Simulation summary

an estimate of Ce³⁺'s light (r²SCAN+U ΔSCF and a learned potential's force constants, scaled to measurement) gives Ca$_{3}$PbSe$_{4}$ [R-3m] an estimated Ce³⁺ 5d→4f emission energy of 2.55 eV.

r2SCAN predicts that Y$_{2}$Zn$_{16}$Si [R3m] has a N(E$_{F}$) of 0.22 per eV per atom.

rVV10 gives VS$_{2}$ [R-3m] (+0.8% biaxial strain in the (0001) plane) (remark: without LO-TO splitting) an ω$_{max}$(Γ) of 399 1/cm. Experiment gives unstrained VS2 (P-3m1) a highest zone-centre phonon of 390 cm⁻¹ (powder, 5 K, far-infrared absorption in a CsI pellet).

Boltzmann equation in r²SCAN predicts that BaTi$_{5}$O$_{11}$ [P2$_{1}$/c] has an off-diagonal share of the lattice thermal conductivity at 300 K from r2SCAN Boltzmann transport of 47.64 % and a mode-averaged phonon linewidth normalized by frequency at 300 K with the r2SCAN meta-GGA of 4.8 %.

r2SCAN predicts that BiMnS$_{2}$Br [C2/m] has a c$_{v}$ at 298 K of 0.289 J/(g K).

r2SCAN gives SrAg$_{8}$Ga$_{4}$ [I4/mmm] an elastic shear modulus of 20.1 GPa, an E of 55.7 GPa, a negative ratio of transverse to axial strain of 0.39, a crystal density of 8.61 g/cm^3, a hydrostatic bulk modulus of 83.5 GPa and a universal anisotropic index of 2.7.

r2SCAN gives the (0001) facet of Zr$_{5}$GeSb$_{3}$ [P6$_{3}$/mcm] (a half-occupied layer of Zr$_{2}$Ge termination above Zr$_{3}$Sb$_{3}$) a surface energy per unit area of 1.38 J m-2.

r2SCAN gives Mg$_{2}$Ir$_{2}$Al [P4/mbm] a N(E$_{F}$) of 0.15 per eV per atom.

r2SCAN predicts that Na$_{3}$Y(CO$_{3}$)$_{3}$ [Ama2] has an ω$_{max}$ of 1614 1/cm, a maximum ω$_{LO}$(Γ) of 1614 1/cm, an arithmetic mean of the phonon frequencies of 520 1/cm, a Debye temperature from the mean lattice vibrational frequency of 998 K, a largest phonon band gap of 311 1/cm and a ZPE of 96.8 meV per atom.

MN15-L gives W$_{\mathrm{Hg}}$ in alpha-HgS (1 in 12) a net μ$_{spin}$ per cell of 2.074 Bohr magnetons and a largest on-site spin moment of 1.966 Bohr magnetons.

r2SCAN predicts that Mg$_{2}$VNi$_{9}$ [P4/mmm] has a principal component of the electric field gradient at the magnesium site of 0.03 ×10²¹ V/m², a principal component of the electric field gradient at the vanadium site of -0.19 ×10²¹ V/m², an EFG asymmetry parameter η at the V site of 0.00, a V NQCC (absolute value) of 0.239 MHz and a highest ν$_{NQR}$(V) of 0.051 MHz.

r²SCAN+rVV10 predicts that La$_{3}$P [Pnma] has an unscreened plasma energy of the conduction electrons of 1.93 eV, a position of the lowest plasmon resonance of 11.08 eV, a −ε′/ε″ (633 nm) of 0.48, an opaque-surface solar absorptance α$_{sol}$ of 38 %, a daylight transmission at 10 nm thickness of 31 % and an energy width ΔE of the hyperbolic window of 0.00 eV.

optPBE-vdW predicts that TiTa$_{2}$W$_{4}$ [C2/m] has a D(E) averaged from about 0.2 eV below to about 0.2 eV above E$_{F}$ of 0.797 states/eV per atom.

HSE06 + spin-orbit coupling gives n-type carriers in rhombohedral perovskite LaGaO$_{3}$ a (PF/τ)_max (300 K) of 3.0 ×10¹⁰ W/(m K² s), a (PF/τ)_max (600 K) of 13 ×10¹⁰ W/(m K² s) and a (PF/τ)_max (900 K) of 31 ×10¹⁰ W/(m K² s).

r2SCAN predicts that KNaCmNbO$_{5}$ [P4/nmm] has an energy above hull (E$_{hull}$) of 0.0 meV per atom, a cohesive energy E$_{c}$ of 5.78 eV/atom, a crystal density of 5.95 g/cm^3, a net magnetisation of 0.00 μB per formula unit and a formation energy E$_{f}$ calculated with spin–orbit coupling (SOC) of -2.839 eV/atom.

r2SCAN gives the (10-11) facet of hexagonal Ga$_{2}$S$_{3}$ (a half-occupied layer of S termination above 2 Ga and, on the other side, a half-occupied layer of S termination above 2 S) a surface energy averaged over both terminations of 0.58 J m-2 and an average tensile surface stress (τ$_{11}$ + τ$_{22}$)/2 of 0.1 N/m.

r²SCAN+U predicts that BiNiIO6 [P-31c] has a r2SCAN+U BTE phonon MFP at 50% thermal conductivity accumulation at 300 K of 23.2 nm and a four-phonon contribution to the total scattering rate of heat-carrying phonons at 300 K (BTE, r2SCAN+U) of 7.7 %.

r2SCAN predicts that CsK2AuO2 [Pnma] (at 300 K) has a phonon thermal conductivity of 0.85 W/(m K), a lattice contribution to thermal conductivity in the isotopically pure limit of 0.86 W/(m K), a lattice thermal conductivity κ$_{L}$ for 100 nm grains of 0.76 W/(m K), a lattice thermal diffusivity (D$_{lat}$) of 0.53 mm²/s, a volumetric heat capacity at constant volume of 1.60 MJ/(m³ K) and a C$_{v}$-weighted anharmonic phonon linewidth as % of frequency of 5.5.

r2SCAN predicts that Si$_{\mathrm{Ga}}$–Li$_{\mathrm{Ga}}$ in β-Ga$_{2}$O$_{3}$ has a lowest energy found relative to the nearest-neighbour configuration for defects 4.47 Å apart in charge state -1 of 0.34 eV.

PBEsol gives the (110) facet of TiMnIrGe [F-43m] (10.5 Å film) a surface energy per unit area of 2.17 J m-2.

r²SCAN+rVV10 gives the (10-11) surface of MgBe2N2 [P-3m1] a surface energy per unit area of 1.43 J m-2.

r2SCAN predicts that La$_{4}$Si$_{2}$O$_{7}$S$_{3}$ [I4$_{1}$/amd] (at 300 K) has a median free path of the heat carriers of 22 nm, a median group velocity of heat-carrying phonons of 2.8 km/s and a median phonon lifetime (heat-carrying modes) of 7.2 ps.

r²SCAN+rVV10 gives glassy Sn$_{7}$Te$_{62}$S$_{31}$ (at.%) (remark: a learned potential made the glass) a specific heat capacity in the harmonic approximation at 100 K of 0.191 J/(g K), a specific heat capacity in the harmonic approximation at 150 K of 0.219 J/(g K), a specific heat capacity in the harmonic approximation at 200 K of 0.232 J/(g K), a specific heat capacity in the harmonic approximation at 250 K of 0.240 J/(g K), a specific heat capacity in the harmonic approximation at 300 K of 0.245 J/(g K) and a specific heat capacity in the harmonic approximation at 400 K of 0.249 J/(g K).

r²SCAN+rVV10 gives a D03 LaMg$_{3}$(100)/tetragonal SrWO$_{4}$(001) stack a shortest interatomic distance across the interface of 2.33 Å and an interface dipole potential of -0.41 eV.